First-principles data

When Ta2SrO6 (Pnma) is measured, the volume is 13.12 Å³/atom (diffraction). r2SCAN+D3(BJ)-ATM gives monoclinic Ta₂SrO₆ (C2/m) a cell volume per atom of 14.6 Å3/atom.
DFT-HSE06 predicts that tetragonal AuPdSc₂ (P4/mmm) has a ΘD (elastic) of 278.3 K.
HSE06 + SOC gives mobile electrons in monoclinic Mg₃As₂O₈ (P2₁/c) a peak thermoelectric power factor per relaxation time at 300 K of 2.8 ×10¹⁰ W/(m K² s), a peak thermoelectric power factor per relaxation time at 600 K of 7.8 ×10¹⁰ W/(m K² s) and a peak thermoelectric power factor per relaxation time at 900 K of 14 ×10¹⁰ W/(m K² s).
r2SCAN+rVV10 gives monoclinic TlNa₃Br₆ (P2₁/c) a single-axis rms displacement u_rms (Na, 0 K) of 0.085 Å, a single-axis rms displacement u_rms (Tl, 0 K) of 0.040 Å and a single-axis rms displacement u_rms (Br, 0 K) of 0.057 Å.